Compound  Symmetry  System  lab value  Functional  Remark  Result
Au3Cd (114)  I4/mmm, no. 139  -  -  PBE  -  work function 4.81 eV
LuCu2Si2  I4/mmm, no. 139  -  -  r2SCAN  -  ρ 7.92 g/cm^3; decomposition energy (negative if stable) -77 meV per atom; cohesive energy of the solid 4.86 eV per atom; density of states at the Fermi energy 0.19 per eV per atom
Al2VO4(PO4)  C2, no. 5  -  -  r2SCAN  -  V/N 16.2 A^3/atom
CsAu  Pm-3m, no. 221  biaxially strained by -1% in the (001) plane  -  HSE06  -  calculated Eg^dir 1.455 eV
Cs2B4O7  Fdd2, no. 43  -  -  r²SCAN+rVV10  -  enthalpy of formation -2.57 eV per atom
TlCd2Cl5  P-3m1, no. 164  -  -  HSEsol  -  calculated Eg (direct) 4.33 eV; ρ 4.50 g/cm^3; decomposition energy (negative if stable) 51 meV per atom
InAlSiO4  Pna21  -  -  HSE06  -  calculated bandgap 3.07 eV
Th2TlC2Te2  C2/m, no. 12  -  -  r²SCAN+rVV10  -  enthalpy of formation -0.83 eV per atom
NaCl-type RbH  -  -  optical gap 4.91 eV (at an unstated temperature, by optical transmission)  HSE06  -  calculated bandgap 3.59 eV
RbTl4Br5  P4/mmm, no. 123  -  -  r²SCAN+rVV10, averaged at 300 K  -  average hole effective mass 1.03 m0
HfSnS2Se2  Pm  sheet, 1 layer  -  PBE+D3(BJ)  -  cleavage energy 0.35 J/m²
Lu3O2NSe  R3m, no. 160  -  -  r2SCAN  -  net magnetization 0.00 μ_B/atom
L12 Pd3Ti  -  -  volume 13.94 Å³/atom (diffraction)  rSCAN  -  V/N 14.8 A^3/atom
S2O3F4  P-1  -  -  r²SCAN+D4  -  ρ 2.45 g/cm^3; decomposition energy (negative if stable) 93 meV per atom
Zr3As2  Pnma, no. 62  -  -  r2SCAN  -  ρ 6.96 g/cm^3; decomposition energy (negative if stable) -20 meV per atom; cohesive energy of the solid 5.76 eV per atom; density of states at the Fermi energy 0.52 per eV per atom
TiWN2  P-6m2, no. 187  -  -  PBEsol  doubtful  phonon-limited basal-plane resistivity at 300 K 22.98 μΩ cm; c-axis electron-phonon resistivity at 300 K 70.27 μΩ cm; electron-phonon coupling constant λ 0.118; electron mean free path (EMFP) at 300 K 13.80 nm
NiRhO3  R3c, no. 161  -  -  r2SCAN  -  V/N 9.8 A^3/atom
Sr2PbS3  P-3m1, no. 164  -  -  r²SCAN+rVV10  -  net magnetization 0.00 μ_B/atom
Mg2V2O5(OH)3  P1, no. 1  -  -  r²SCAN+D3  -  net magnetization 0.07 μ_B/atom
Sr2Sn(OH)8  P21/c  -  -  an optimally tuned hybrid with spin-orbit coupling  -  calculated bandgap 7.67 eV
Sn2SbS2I3  Cmc2_1, no. 36  -  -  r²SCAN+rVV10  -  V/N 32.3 A^3/atom
NaBaN  P4/nmm, no. 129  -  -  r2SCAN  -  ρ 5.05 g/cm^3; decomposition energy (negative if stable) 288 meV per atom; cohesive energy of the solid 2.77 eV per atom
Lu3Pd3Bi2As  P-62m, no. 189  -  -  r2SCAN  -  enthalpy of formation -0.85 eV per atom
CrB-type TiB  -  -  TiB (Pnma): formation enthalpy -160.25 kJ/mol (298 K)  r2SCAN  -  enthalpy of formation -0.89 eV per atom